## gamma-CuBr
PBEsol results
bulk modulus: 54 GPa
observed: bulk modulus = 36.6 GPa (powder, high-pressure neutron diffraction)

## Ru7Ho3B2 (R-3m)
PBE results
bulk modulus: 188 GPa

## NbTiB (P3m1)
r2SCAN results
bulk modulus: 140 GPa

## rock-salt YS, at 0.5 GPa
PET-OMAD-S (machine-learned potential) results
bulk modulus: 99 GPa
observed: YS (Fm-3m) at ambient pressure: bulk modulus = 96.95 GPa

## θ-Al2Cu (I4/mcm)
PBEsol results
bulk modulus: 109 GPa
observed: bulk modulus = 117 GPa (powder, equation of state fit)

## Ir2TlSn2 (P-3m1)
PET-OMat-S (machine-learned potential) results
bulk modulus: 114 GPa

## BN (P-6m2)
rev-vdW-DF2 results
bulk modulus: 139 GPa
observed: BN (c-BN, F-43m): bulk modulus = 377 GPa

## CuAu-ordered AlGaAs2 (P-4m2)
PBEsol results
bulk modulus: 71 GPa